{"formula": "RbWO(P2O7)", "sg": "P21/c", "xc": "r2SCAN+U and HSE06", "ν of the strongest IR band [cm⁻¹]": 1020, "infrared intensity I_IR of the strongest IR-active phonon [km/mol]": 2318, "total infrared intensity [km/mol]": 10251, "highest polar LO phonon frequency [cm⁻¹]": 1300}
{"formula": "BaFe2(P2O7)F2", "sg": "Pmmn", "case": "(010) surface, ending in half a plane of Fe over O", "xc": "r2SCAN+U", "surface LUMO depth below the bulk conduction band minimum [eV]": 0.51, "direction-averaged surface stress (tensile positive) [N/m]": -0.6}
{"formula": "Hf4BC3", "sg": "Pm-3m", "xc": "r2SCAN meta-GGA", "mass density [g/cm^3]": 12.36, "mean nearest-neighbour distance [angstrom]": 2.338, "unit-cell edge length a [angstrom]": 4.675, "average nearest-neighbor distance at the 6-coordinate C site [angstrom]": 2.338}
{"formula": "Tl4NpO5", "sg": "I4/m", "xc": "r2SCAN+U", "Np 5f orbital occupancy per atom": 3.6, "centre of gravity of the occupied Np 5f states with respect to the top of the valence band [eV]": -1.92, "O 2p orbital occupancy per atom": 4.6, "centre of gravity of the occupied O 2p states with respect to the top of the valence band [eV]": -2.64}
{"formula": "B0.8La0.2O1.5 on a 4H-SiC substrate", "xc": "r2SCAN with hybrid band edges", "remark": "a learned potential made the glass; this method failed a lab check: barrier for electrons", "E_c(B0.8La0.2O1.5) - E_c(4H-SiC) [eV]": 2.52}
{"formula": "Mo0.5Rh0.5O2", "sg": "P42/mnm", "case": "random alloy", "xc": "r2SCAN+U", "site-averaged size of the atomic-sphere spin moment on molybdenum [μB]": 0.86, "site-averaged size of the atomic-sphere spin moment on rhodium [μB]": 0.17, "site-averaged size of the atomic-sphere spin moment on oxygen [μB]": 0.06}
{"formula": "GaB2P3", "sg": "P3m1", "xc": "GGA-PBEsol", "lowest Γ-point phonon frequency excluding acoustic modes (imaginary reported as negative) [cm⁻¹]": 104.2}
{"formula": "CaAg2", "sg": "P6/mmm", "xc": "PBEsol+D3(BJ)", "remark": "doubtful: it relaxed to a cell whose proportions differ from the given one's by over 8%", "heat of formation [eV per atom]": -0.2, "expt.": "CaAg2 (Imma): formation enthalpy = -72 kJ/mol (by solution calorimetry)"}